Within DFT-r2SCAN, Ca2ScS4 [Cmmm] (remark: the magnetic order is undecided) is found to have a magnetic moment of 0.08 Bohr magnetons per atom.

Al on Si's site in β-Sr2SiO4 [P21/c] (in the growth that favours it most) was studied in r2SCAN with HSE06 band edges, where its E$_f$(q = +2, E$_F$ = E$_{VBM}$) equals 0.12 eV, its E$_f$(q = 0, E$_F$ = E$_{VBM}$) equals 1.13 eV and its E$_f$(q = -1, E$_F$ = E$_{VBM}$) equals 2.50 eV.

MgZr$_2$Ir$_3$ [P4/mmm, #123] was studied in DFT-r2SCAN, where its Zr 4d orbital occupancy per atom equals 3.0, its occupied Zr 4d band center relative to the Fermi level equals -3.55 eV, its Ir 5d orbital occupancy per atom equals 8.1 and its occupied Ir 5d band center relative to the Fermi level equals -3.23 eV.

Au$_2$SnSb$_2$ [R-3m, #166] was studied in MS1, where its DOS within ~0.2 eV of E$_F$ equals 0.470 states/eV per atom.

Within DFT (LDA), Zr$_3$AlC [Pm-3m, #221] is found to have a Hill-averaged Poisson ratio of 0.257, a v$_L$ (polycrystal) of 6.754 km s⁻¹, a polycrystalline transverse sound velocity of 3.861 km s⁻¹ and a Θ$_D$ (elastic) of 490.0 K.

SrLaAgSe$_3$ [Cmcm, #63] was studied in DFT-r2SCAN, where its effective mass of electrons equals 0.93 mₑ.

Within Boltzmann equation in the hybrid HSE06, SrFeTeO$_6$ [C2, #5] (temperature: 300) (remark: without scattering by spins) is found to have a HSE06-BTE ⟨κ$_l$⟩ at 300 K of 6.24 W/mK, a lattice thermal conductivity along the least conductive direction at 300 K (BTE, HSE06) of 3.90 W/mK and a ratio of κ$_L$ along the most conductive direction to that along the least conductive at 300 K (Boltzmann transport, HSE06) of 1.91.

Pt$_3$Cu$_2$Zn$_4$ [C2/m, #12] was studied in DFT-r2SCAN (remark: metallic, and in good metals electrons carry most of the heat), where its B/G ratio equals 3.62, its speed of longitudinal sound waves equals 4.23 km s⁻¹, its S-wave velocity V$_S$ equals 1.90 km s⁻¹, its v$_m$ equals 2.14 km s⁻¹, its θ$_{Debye}$ equals 266 K and its amorphous limit of the lattice thermal conductivity equals 0.78 W/mK.

Pb$_3$GeO$_8$ [R-3, #148] was studied in DFT-r2SCAN, where its volumetric mass density equals 9.722 g cm⁻³, its average nearest-neighbor distance equals 2.004 angstrom, its a-axis lattice constant equals 7.263 angstrom, its c-axis lattice parameter equals 9.222 angstrom and its average Pb-site bond length (6 nearest neighbors) equals 2.196 angstrom.

Ti$_3$Nb$_2$Mn$_5$ [Amm2, #38] was studied in DFT-r2SCAN, where its volumetric mass density equals 6.70 g cm⁻³, its E$_{coh}$ per atom equals 4.38 eV/atom and its N(E$_F$) equals 0.68 per eV per atom.

alpha-copper indium selenide (at T = 300 K) was studied in DFT-r2SCAN, where its cubic anharmonic force as a percentage of the harmonic force at classical thermal displacements equals 23, its percentage share of four-phonon interactions in the scattering of heat-conducting phonons equals 19 and its off-diagonal contribution to lattice thermal conductivity in percent equals 2.

Interstitial S ($\mathrm{S_{i}}$) in RbIn$_5$S$_8$ [C2/m, #12] (in the growth regime where the defect forms most readily) was studied in r2SCAN with HSE06 band edges (remark: further charges may be stable), where its defect formation energy E^f for a mid-gap Fermi level equals 0.80 eV.

Within DFT-r2SCAN, orthorhombic SrCuO$_2$ (at T = 600 K) is found to have a cubic anharmonic force as a percentage of the harmonic force at classical thermal displacements of 25, a percentage share of four-phonon interactions in the scattering of heat-conducting phonons of 10 and an off-diagonal contribution to lattice thermal conductivity in percent of 10.

SrSc2(SeO3)4 [P-1] was studied in DFT-HSE06, where its calculated energy gap equals 5.63 eV.

Within DFT-r2SCAN, a neutral La-on-Ac antisite (LaAc) in Cs$_2$AcLaS$_4$ [P2/m, #10] (32-atom supercell) is found to have a calculated largest energy gap near the Fermi level of 2.916 eV and a calculated energy gap between occupied and unoccupied states of 2.916 eV.

Zr$_4$RhCu [I422, #97] was studied in DFT-r2SCAN, where its width of the hyperbolic frequency range equals 0.00 eV and its mean imaginary dielectric constant ε₂ due to interband transitions at wavelengths of 800 to 2500 nm equals 65.

Within DFT-r2SCAN, Pd$_2$PtAu$_6$ [C2/m, #12] is found to have a Pd 4d orbital occupancy per atom of 9.4, an occupied Pd 4d band center relative to the Fermi level of -2.03 eV, a Pt 5d orbital occupancy per atom of 9.2, an occupied Pt 5d band center relative to the Fermi level of -2.33 eV, an Au 5d orbital occupancy per atom of 9.7 and an occupied Au 5d band center relative to the Fermi level of -4.08 eV.

Na$_2$USiO$_6$ [P4$_2$/m, #84] was studied in DFT-r2SCAN, where its energy above hull (E$_{hull}$) equals 0.0 meV atom⁻¹, its E$_{coh}$ per atom equals 5.82 eV/atom, its volumetric mass density equals 5.05 g cm⁻³ and its formation energy E$_f$ calculated with spin–orbit coupling (SOC) equals -2.910 eV/atom. Experimentally, Na2USiO6 (I41/acd) has a density of 4.85 g/cm³ (single crystal).

Zr$_2$Zn$_2$In [P4/mbm, #127] was studied in DFT-r2SCAN, where its cell volume per atom equals 19.0 Å3/atom.

Within r2SCAN+rVV10, Hg$_2$ZrS$_2$ [P-3m1, #164] is found to have a conduction-band density-of-states effective mass of 1.4 mₑ, an effective conduction band density of states (300 K) of 4.4e+19 cm⁻³, an energy separation to the next conduction band of 1.73 eV, a hole effective mass m$_h$* of 0.56 mₑ, a hole density-of-states effective mass of 6.8 mₑ and a N$_V$ (300 K) of 4.5e+20 cm⁻³.

Within r2SCAN+U+rVV10, NaCrBr$_4$ [C2/m, #12] is found to have an effective mass of electrons of 2.00 mₑ.

ordered PtSSe$_{0.5}$Te$_{0.5}$ [P2$_1$/m, #11] was studied in PET-OMat-S (machine-learned potential) (remark: doubtful: it relaxed to a cell whose proportions differ from the given one's by over 8%), where its cell volume per atom equals 23.3 Å3/atom.

Fe$_7$CrMo$_{12}$O$_{48}$ [R3, #146] (pH: 7) was studied in a Pourbaix diagram (r2SCAN+U, with tabulated energies of ions and oxides), where its Pourbaix decomposition energy at pH 7 and 1.23 V equals 0.09 eV/atom, its fraction of atoms, not counting oxygen and hydrogen, that pass into solution or the gas phase at pH 7 and a potential of 1.23 V equals 65 % and its volume ratio of oxygen-containing solid products to the parent phase at pH 7 and 1.23 V equals 0.2.

Hf$_3$Ti$_3$CN$_2$ [P31m, #157] was studied in BEEF-vdW (remark: doubtful: it includes the strain energy of another functional's geometry), where its formation energy per atom equals -0.99 eV/atom.